Simulation summary

Compound & Symmetry & System & Method & Remark & Result & measured \\
\hline
amorphous germanium-arsenic-selenium (24 at.% Ge, 39 at.% As and 37 at.% Se) & - & - & r2SCAN+rVV10 & a learned potential made the glass & vibrational entropy at 300 K 4.67 k_B per atom; ZPE 28.3 meV/atom & - \\
Nb3 Sb1 & Pm$\bar{3}$n & at 4 GPa & PET-OMAD-S (machine-learned potential) & - & min. optical phonon freq. at Γ (imag. as negative) 112.3 cm⁻¹; average linear CTE at 300 K 7.635 10⁻⁶/K; thermodynamic Grüneisen parameter γ$_{th}$ at 300 K 1.884; C$_{p}$(300 K) 95.48 J/(mol K); S at 298.15 K 127.64 J/(mol K) & Nb0.75Sb0.25 (alloy, Pm-3n) at ambient pressure: heat capacity 24.45 J/(mol K) (300 K, heat-pulse calorimetry) \\
Bi1 Sc1 Zr1 & I4/mmm & - & r²SCAN & - & E$_{hull}$ 14 meV/atom; E$_{coh}$ 4.57 eV per atom; D(E$_{F}$) 1.07 per eV per atom; unrenormalized Sommerfeld coefficient γ$_{0}$ 7.53 mJ/(mol K²); density ρ 7.87 g/cc; formation energy with SOC -0.540 eV per atom & - \\
As2 Pd7 Sn1 & I4/mmm & - & r²SCAN & - & E$_{hull}$ 18 meV/atom; E$_{coh}$ 4.20 eV per atom; D(E$_{F}$) 0.53 per eV per atom; unrenormalized Sommerfeld coefficient γ$_{0}$ 12.5 mJ/(mol K²); density ρ 10.23 g/cc; formation energy with SOC -0.425 eV per atom & - \\
Hf7 Sc1 Zr2 & Cmmm & - & r²SCAN & - & E$_{hull}$ 73 meV/atom; E$_{coh}$ 5.93 eV per atom; D(E$_{F}$) 0.87 per eV per atom; unrenormalized Sommerfeld coefficient γ$_{0}$ 20.6 mJ/(mol K²); density ρ 10.89 g/cc; formation energy with SOC 0.059 eV per atom & - \\
Hf9 Nb1 O3 Ta2 & P$\bar{3}$m1 & - & PBEsol+DMFT & - & γ$_{el}$ 20.11 mJ/(mol K²) & - \\
Li2 O7 Sr1 Ta2 & Cmcm & - & r²SCAN & - & vibrational entropy at 50 K 14 J/(mol K); vibrational entropy at 100 K 59 J/(mol K); vibrational entropy at 200 K 158 J/(mol K); vibrational entropy at 298 K 242 J/(mol K); vibrational entropy at 600 K 424 J/(mol K); vibrational entropy at 1000 K 569 J/(mol K) & - \\
amorphous Zr$_{0.51}$Hf$_{0.29}$Lu$_{0.12}$Ti$_{0.08}$O$_{x}$ & - & - & r2SCAN+rVV10 & a learned potential made the glass & vibrational entropy at 300 K 2.36 k_B per atom; ZPE 67.5 meV/atom & - \\